First-principles data

With PBE, we obtain for clausthalite (PbSe) a V/N of 30.3 Å³ per atom. Measurements on PbSe (Fm-3m) find a volume of 28.67 Å³/atom (298 K, diffraction).
Calculations on CdZn(OH)4 in P-3m1 with r2SCAN+rVV10 yield a V/N of 8.8 Å³ per atom.
Calculations on LiNbO3 in Pna21 with r2SCAN yield a V/N of 10.7 Å³ per atom. Experimentally, LiNbO3 (R3c) has a volume of 10.61 Å³/atom (293 K, diffraction).
Calculations on AlB2 in P6/mmm with r2SCAN yield a V/N of 8.4 Å³ per atom.
With r2SCAN+rVV10, we obtain for CaN4Sn2Sr in R-3m a V/N of 13.6 Å³ per atom.
With r2SCAN+rVV10, we obtain for As3Sr2Y3 in I4/mmm a V/N of 31.9 Å³ per atom.
Calculations on TiNb3C4 in Pm-3m with PBEsol yield a V/N of 10.8 Å³ per atom.
With r2SCAN+rVV10, we obtain for CuS3ScSr in Cmcm a V/N of 19.8 Å³ per atom.
With PBEsol, we obtain for LaPS4 in I-4 a V/N of 20.5 Å³ per atom.
With PBE, we obtain for B3ErO6 in R3 a V/N of 8.2 Å³ per atom.
With r2SCAN, we obtain for InAlP2 in R-3m a V/N of 18.4 Å³ per atom.
Calculations on Cu3Se2Tl in C2/m with r2SCAN+rVV10 yield a V/N of 19.2 Å³ per atom.
With r2SCAN+U, we obtain for Cl2Co2O5Sr3 in Ccce a V/N of 15.5 Å³ per atom. Experiment gives Cl2Co2O5Sr3 (I4/mmm) a volume of 15.33 Å³/atom (diffraction).
Calculations on rock-salt ClK in Fm-3m with r2SCAN yield a V/N of 31.0 Å³ per atom. Measurements on ClK (Fm-3m) find a volume of 31.08 Å³/atom (298 K, diffraction).
Calculations on LiNbSe2 in P63/mmc with HSE06+D3 yield a V/N of 16.7 Å³ per atom.
Calculations on zinc-blende SZn in F-43m (at p = 4.5 GPa) with PET-OMAD-S (machine-learned potential) yield a V/N of 18.2 Å³ per atom. In experiments on SZn (F-43m) at ambient pressure, the volume is 19.78 Å³/atom (diffraction).